Computed values

According to DFT-r2SCAN, MgAgAs-type HoAuSn has a compression modulus of 93 GPa.
At the r2SCAN+rVV10 level, LiAc₃GeTe₃ in I4₁32, cubic shows a compression modulus of 42 GPa.
At the DFT-r2SCAN level, Na₂UF₈ in I4/mmm, tetragonal shows a compression modulus of 28 GPa.
At the HSE06+D3 level, B2 NiAl in Pm3̄m, cubic shows a compression modulus of 191 GPa. Measurements on NiAl (Pm-3m) find a bulk modulus of 158 GPa.
At the r2SCAN+rVV10 level, I-Cu2WS4 in I-42m shows a compression modulus of 32 GPa.
At the DFT-r2SCAN level, Na2MgTl in P63/mmc shows a compression modulus of 19 GPa.
At the DFT-r2SCAN level, SrAsO₃ in P1, triclinic shows a compression modulus of 56 GPa.
According to PET-MAD-S 1.6 (machine-learned potential), Fr₂KScCl₆ in Fm3̄m, cubic has a compression modulus of 20 GPa.
According to r2SCAN+rVV10, Ca₅MgSe₆ in C2/m, monoclinic has a compression modulus of 56 GPa.
According to DFT-r2SCAN, LaPd₂Ga₅ in Immm, orthorhombic has a compression modulus of 97 GPa.
At the DFT-r2SCAN level, Y₂ThNi₂ in C2/m, monoclinic shows a compression modulus of 67 GPa.
According to DFT-r2SCAN, HfZr4C5 in I4/mmm has a compression modulus of 234 GPa.
At the DFT-r2SCAN level, V₆NiGa in Pm3̄, cubic shows a compression modulus of 194 GPa.
At the DFT-r2SCAN level, Bi₂MgTiO₆ in R3, rhombohedral shows a compression modulus of 99 GPa.
According to DFT-r2SCAN, Ta₄CN₃ in P6̄m2, hexagonal has a compression modulus of 343 GPa.
According to DFT-r2SCAN, cubic double perovskite Ba₂CaOsO₆ has a compression modulus of 125 GPa.